Computed values

Task: estimate the HSE06 result for ScAlN2 [P3m1, #156].
Answer: computed smallest direct gap 4.408 eV

Q: What does GGA-PBEsol give for Al2AsSb [P-4m2, #115] (at 2 GPa)?
A: The computed smallest direct gap is 0.620 eV.

Q: What does rVV10 give for LiCdPS4 [I-4, #82] (on the lattice of LiZnPS4)?
A: The computed smallest direct gap is 2.930 eV.

Q: What does GGA-PBE give for the (110) surface of ZnCl2 [I-42d] (10.3 Å film)?
A: The computed smallest direct gap is 3.620 eV.

Q: What does r²SCAN give for MgZn3O4 [Cm, #8]?
A: The computed smallest direct gap is 1.675 eV.
In the lab, MgZn3O4 (alloy, P63mc) shows a band gap of 3.83 eV (film, optical absorption).

Q: What does GW (G0W0 from PBE) give for rock-salt NaF [Fm-3m] (+1% biaxial strain in the (001) plane)?
A: The computed smallest direct gap is 10.46 eV.
As measured, unstrained NaF (Fm-3m) has an optical gap of 10.6 eV (lowest absorption peak).

Q: What does HSE06 give for HfSiC2 [R3m, #160] (-1.2% biaxial strain in the (0001) plane)?
A: The computed smallest direct gap is 2.049 eV.

Task: estimate the GGA-PBEsol result for akimotoite (MgSiO3) [R-3] (at 9 GPa).
Answer: computed smallest direct gap 6.611 eV
In the lab, MgSiO3 (enstatite, Pbca) at ambient pressure shows a band gap of 8.8 eV (300 K, normal-incidence specular reflectance).

Task: estimate the GGA-PBEsol result for KYTe2 [R-3m, #166] (on the lattice of KLaTe2).
Answer: computed smallest direct gap 2.114 eV

Q: What does PBE0 give for rock-salt BaSe [Fm-3m, #225]?
A: The computed smallest direct gap is 3.805 eV.
Measurements on BaSe (Fm-3m) find a smallest direct gap of 3.66 eV (NaCl type, single crystal, 2 K, direct gap at X point).

Task: estimate the PBE0@PBE result for TlLuS2 [R-3m, #166].
Answer: computed smallest direct gap 3.860 eV

Q: What does WC give for Na2VNbO6 [Fm-3m, #225]?
A: The computed smallest direct gap is 0.557 eV.